{"compound": "alpha-Ga2O3", "space_group": "R-3c", "system": "Mg on Ga's site, in the growth that favours it most", "method": "r2SCAN with HSE06 band edges", "defect formation energy of the +1 charge state for E_F at the valence band edge [eV]": 1.75, "defect formation energy of the 0 charge state for E_F at the valence band edge [eV]": 2.21, "defect formation energy of the -1 charge state for E_F at the valence band edge [eV]": 3.23}
{"compound": "rhombohedral RbYS₂(0001)/cubic GaAs(111)A, fit 2", "method": "r2SCAN+rVV10 with HSE06 band edges", "ΔE_v (RbYS₂ relative to GaAs) [eV]": 0.816, "ΔE_c (RbYS₂ relative to GaAs) [eV]": 2.73}
{"compound": "B19 TiPd", "observed": "TiPd (Pm-3m): volume 16.08 Å³/atom (diffraction)", "method": "SCAN", "average volume per atom [Å^3/atom]": 15.2}
{"compound": "LaGaAl2O6", "space_group": "P-1", "method": "hybrid DFT (HSE06)", "density [g/cm³]": 4.856, "⟨d_NN⟩ [angstrom]": 1.864, "cell parameter a [angstrom]": 6.481, "b lattice parameter [angstrom]": 6.617, "unit-cell parameter c [angstrom]": 7.246, "average distance between La and its 7 nearest neighbours [angstrom]": 2.501}
{"compound": "Na₂CeCu₂Se₄", "space_group": "C2/m", "method": "r2SCAN with spin–orbit coupling", "r²SCAN energy gap with spin-orbit interaction [eV]": 0.13}
{"compound": "NiPS", "space_group": "P2₁3", "method": "DFT (r2SCAN)", "magnetization M [Bohr magnetons per atom]": 0.18}
{"compound": "SnGeHfO6", "space_group": "P312", "method": "hybrid DFT (HSE06)", "density [g/cm³]": 7.731, "⟨d_NN⟩ [angstrom]": 1.947, "cell parameter a [angstrom]": 5.093, "unit-cell parameter c [angstrom]": 4.455, "average distance from the Hf site to its 6 nearest neighbors [angstrom]": 2.060}
{"compound": "Cd₂P₃Cl", "space_group": "C2/c", "system": "at 300 K", "method": "DFT (r2SCAN)", "κ_ph [W/mK]": 1.9, "isotopically pure κ_ph [W/mK]": 1.9, "κ_lat (grain size 100 nm) [W/mK]": 1.3, "thermal diffusivity due to phonons [mm²/s]": 1.1, "volumetric heat capacity at constant volume [MJ/(m³ K)]": 1.64, "C_v-weighted anharmonic phonon linewidth as % of frequency": 3.1}
{"compound": "CoCrO₃", "space_group": "R3̄", "method": "r2SCAN+U shifted to the HSE06 gap", "long-wavelength index of refraction": 2.46, "high-frequency dielectric constant": 6.05, "refractive index at 589 nm": 2.58, "long-wavelength Δn": 0.037, "birefringence at a wavelength of 589 nm": 0.049, "reciprocal dispersive power": 15}
{"compound": "(NH4)2Ni(SO4)2·6H2O", "space_group": "P21/c", "method": "r2SCAN+U+rVV10", "average Bader charge of N [e]": -1.19, "average Bader charge of H [e]": 0.59, "average Bader charge of Ni [e]": 1.41, "average Bader charge of S [e]": 4.07, "average Bader charge of O [e]": -1.35}
{"compound": "Pr₃SbO₇", "space_group": "Cmcm", "method": "GW (G0W0@r2SCAN)", "remark": "4f levels left out", "computed band gap E_g [eV]": 5.06}
{"compound": "β-trisilicon tetranitride", "system": "complex formed by substitutional P on the Si site and antisite Si on the N sublattice", "method": "DFT (r2SCAN)", "remark": "some electrons of P_Si–Si_N(-3) may be the host's own; some electrons of P_Si–Si_N(-4) may be the host's own; P_Si–Si_N(-4) may not be converged; P_Si–Si_N can rearrange into a lower defect; the host may rearrange around P_Si–Si_N(-4)", "trap level E_t − E_v (3-/4-) [eV]": 4.77}
{"compound": "Mg₂RhCuSb₂", "space_group": "I4̄2d", "system": "(103) facet", "method": "r2SCAN+rVV10", "surface energy σ [J m-2]": 1.22}
{"compound": "Nb₃V₄Fe₂", "space_group": "P1̄", "method": "DFT (r2SCAN)", "magnetization M [Bohr magnetons per atom]": 0.23}
{"compound": "cadmium pyroantimonate", "space_group": "Fd3̄m", "method": "DFT (r2SCAN)", "F_vib(50 K) [meV/atom]": 65, "F_vib(100 K) [meV/atom]": 63, "F_vib(200 K) [meV/atom]": 53, "F_vib(298 K) [meV/atom]": 35, "F_vib(600 K) [meV/atom]": -55, "F_vib(1000 K) [meV/atom]": -231}
{"compound": "tetragonal PbTiO₃(100)/trigonal Pr₂O₂Se(011̄1)", "method": "r2SCAN+rVV10 with HSE06 band edges", "remark": "4f levels left out", "ΔE_v (PbTiO₃ relative to Pr₂O₂Se) [eV]": -0.73, "ΔE_c (PbTiO₃ relative to Pr₂O₂Se) [eV]": -0.87}